First-principles data

Formula & Space group & System & expt. & Theory & Remark & Result \\
\hline
Sc-Ta-Tc-Co compound ScTaTcCo & No. 216 & - & - & DFT-r2SCAN & - & energy of formation -0.33 eV/atom \\
ordered Ba₀.₅Sr₀.₅Se₀.₅S₀.₅ & No. 160 & - & - & DFT-r2SCAN & - & electronic permittivity by r2SCAN 4.57 \\
Rb₂BaSnPo₄ & No. 121 & - & - & r²SCAN+rVV10 & - & net moment 0.00 μB/atom \\
ordered Zr₀.₅Ti₀.₅Ge & No. 63 & - & - & DFT-r2SCAN & - & density 6.43 g/cm³; energy above competing phases 113 meV/atom; cohesive energy 5.24 eV/atom; states at Fermi level 0.35 per eV per atom \\
PbHf₂O₅ (lead hafnium oxide) & No. 12 & - & - & DFT-HSE06 & - & calculated least direct gap 3.80 eV \\
YGeSb & No. 63 & - & - & r²SCAN+rVV10 & - & energy of formation -0.82 eV/atom \\
2H-NbTe₂ & No. 194 & - & NbTe2 (phase not stated): band gap = 0 eV (metallic, no gap) & r²SCAN+rVV10 & - & calculated band gap 0.00 eV \\
Ca₄Ru₈B₇ (calcium ruthenium boride) & No. 6 & - & - & DFT-r2SCAN & - & volume 13.7 Å³/atom \\
Ca₅Sb₄ (calcium antimonide) & No. 64 & - & - & r²SCAN+rVV10 & - & density 4.19 g/cm³; energy above competing phases -7 meV/atom; cohesive energy 3.66 eV/atom \\
TiGe (titanium germanide) & No. 194 & - & - & DFT-PBE & doubtful & mean Fermi velocity 2.726 10⁵ m/s \\
RbAlSi (rubidium aluminum silicide) & No. 12 & - & - & r²SCAN+rVV10 & - & density 2.51 g/cm³; energy above competing phases 135 meV/atom; cohesive energy 3.12 eV/atom \\
Tl₂ZnGeO₄ & No. 82 & - & - & r²SCAN, averaged at 300 K & - & mean hole mass 1.96 mₑ \\
NiAs-type CuSn & No. 194 & - & - & DFT-PBEsol & - & density of states within about 0.2 eV of the Fermi level 0.309 states/eV per atom; mean Fermi velocity 11.82 10⁵ m/s; Drude plasma energy (mean over directions) 8.251 eV; Drude plasma energy (in the basal plane) 8.571 eV; Drude plasma energy (along c) 7.572 eV; resistivity times mean free path, ρλ (mean over directions) 8.853 10⁻¹⁶ Ω m² \\
RuIr2B2 & R3m & no spin & - & DFT-r2SCAN & - & shear modulus 99 GPa; Young's modulus 268 GPa \\
Ti₄V₂CN & No. 164 & - & - & DFT-PBEsol & - & density of states within about 0.2 eV of the Fermi level 1.137 states/eV per atom \\
rock-salt BaS & No. 225 & (001) plane strained biaxially by -1% & - & DFT-PBE & doubtful & mean electron mass 0.43 m_e \\
TiIrGa & P63/mmc & - & - & DFT-PBE & - & energy of formation -0.68 eV/atom \\
Co-Rh-Pd-Sn compound CoRhPd₂Sn₄ & No. 6 & - & - & DFT-r2SCAN & - & energy of formation -0.33 eV/atom \\
KSO₄ & No. 2 & - & - & r²SCAN+rVV10 & - & calculated least direct gap 4.58 eV \\
GdBi₆Te₂ (gadolinium bismuth telluride) & No. 164 & - & - & DFT-r2SCAN & - & volume 36.0 Å³/atom \\
fluorite-type CoSi2 & Fm-3m & +2% uniaxial strain along [110] & - & DFT-r2SCAN & - & lowest optical phonon at the zone centre (negative if imaginary) 319.0 cm⁻¹; electron-phonon coupling constant λ 0.398; electrons' mean free path at 300 K 10.64 nm \\
Cd₃S₂Se & No. 119 & - & - & DFT-PBEsol & - & energy of formation -0.60 eV/atom \\
Zn₂GeO₄ & No. 122 & (110) surface plane, 12.6 Å thick film & - & DFT-PBE & - & surface ionization energy 7.48 eV \\
Co-Rh-Zn compound CoRh₂Zn & No. 225 & double counting: fixed, kelvin: 600 & - & PBEsol+DMFT at 600 K with a fixed double counting, paramagnetic & - & paramagnet's gap by DMFT 0.0 eV; paramagnet's largest lasting local moment along one axis by DMFT 1.9 μB; largest instantaneous local moment along one axis by DMFT 2.08 μB \\
NaCl (sodium chloride) & - & under an applied pressure of 8 GPa & NaCl (Fm-3m) at ambient pressure: volume = 22.43 Å³/atom (298 K, diffraction) & DFT-PBEsol & - & volume 18.1 Å³/atom \\
Lu₁₀Mn₁₂CuC₁₈ (lutetium manganese copper carbide) & No. 217 & double counting: fixed, kelvin: 600 & - & PBEsol+DMFT at 600 K with a fixed double counting & - & magnetic ions' share of the states at the poorer edge of the gap by DMFT, taken as 0 if there is no gap or a wide band sets it 0.0 %; mean lasting moment of the Mn atoms by DMFT 0.3 μB \\
Na₂ZrF₆ (sodium zirconium fluoride) & No. 15 & - & - & DFT-r2SCAN & - & density 3.60 g/cm³; energy above competing phases 8 meV/atom; cohesive energy 5.09 eV/atom \\
CsSbBr6 & R-3 & - & - & AFQMC on cohesion (against r²SCAN) & - & correction by AFQMC to the cohesive energy 0.09 eV per atom \\
HfNbC (hafnium niobium carbide) & No. 160 & - & - & PET-MAD-S 1.6 (machine-learned potential) & - & volume 15.1 Å³/atom \\
RbKSiF₆ & No. 186 & - & - & DD-r²SCANH with spin-orbit coupling & - & excess of the least direct gap over the band gap by DD-r2SCANH 0.00 eV \\
Y-Cu-In compound YCu₄In & No. 216 & - & - & DFT-r2SCAN & - & density 8.22 g/cm³; energy above competing phases -28 meV/atom; cohesive energy 3.99 eV/atom; states at Fermi level 0.04 per eV per atom \\
ordered ZnSe₀.₅Te₀.₅ & No. 115 & (001) plane strained biaxially by -2.4% & unstrained ZnSe0.5Te0.5 (alloy, F-43m): band gap = 2.3 eV & DFT-PBEsol & - & calculated smallest direct gap 0.871 eV \\